Simulation summary

* Sr4PBiS [I4mm, tetragonal]: PBEsol+D3(BJ) theoretical minimum direct energy gap 0.414 eV
* NaAgIn2Se4 [R-3m, rhombohedral], temperature: 600, bands: hse06, carriers: holes, doping: 19: perturbation theory (r²SCAN) high-frequency dielectric constant ε∞ used in the AMSET calculation 8.7
* ScRhSi2 [Pnma, orthorhombic], conduction-band electrons: HSE06 + spin-orbit coupling Seebeck coefficient at 300 K and a carrier concentration of 1e+18 cm⁻³ 0 uV/K, Seebeck coefficient at 300 K and a carrier concentration of 1e+19 cm⁻³ 0 uV/K, Seebeck coefficient at 300 K and a carrier concentration of 1e+20 cm⁻³ 1 uV/K, Seebeck coefficient at 300 K and a carrier concentration of 1e+21 cm⁻³ 4 uV/K
* stannite Cu2HgSiTe4 [I-42m, tetragonal]: r²SCAN+rVV10 per-atom electron population of the occupied Cu(3d) states 9.8, normalized first moment of the occupied Cu 3d projected density of states about the VBM -2.42 eV, per-atom electron population of the occupied Hg(5d) states 10, normalized first moment of the occupied Hg 5d projected density of states about the VBM -7.43 eV, per-atom electron population of the occupied Si(3p) states 2.5, per-atom electron population of the occupied Te(5s) states 1.8
* Li3CmBi2 [P-3m1, trigonal]: r2SCAN meta-GGA formation energy per atom -0.77 eV/atom
* Y2WO6 [P4_2/mnm, tetragonal], temperature: 600 K: r2SCAN meta-GGA lattice contribution to the thermal conductivity along a within one grain of size 100 nm 3.3 W m⁻¹ K⁻¹, lattice contribution to the thermal conductivity along b within one grain of size 100 nm 3.3 W m⁻¹ K⁻¹, phonon thermal conductivity in the c direction inside one 100 nm grain 2.8 W m⁻¹ K⁻¹
* SrCa(SO4)2 [Pmmn, orthorhombic]: a hybrid's calculation of manganese's light (HSE06 ΔSCF on r²SCAN+U's structure, scaled to measurement) Mn²⁺ photoluminescence (PL) energy 2.55 eV
* ilmenite NiTiO3 [R-3, rhombohedral], start: r²SCAN: spin-polarised G0W0@r²SCAN (with r²SCAN+U's spin-orbit coupling added) fundamental gap from one-shot GW on top of r2SCAN with SOC included 3.70 eV, conduction band edge spin splitting (r2SCAN+G0W0 with SOC) 0.00 eV, onset of unoccupied d states measured from the conduction band bottom (G0W0+SOC, r2SCAN starting point) 0.00 eV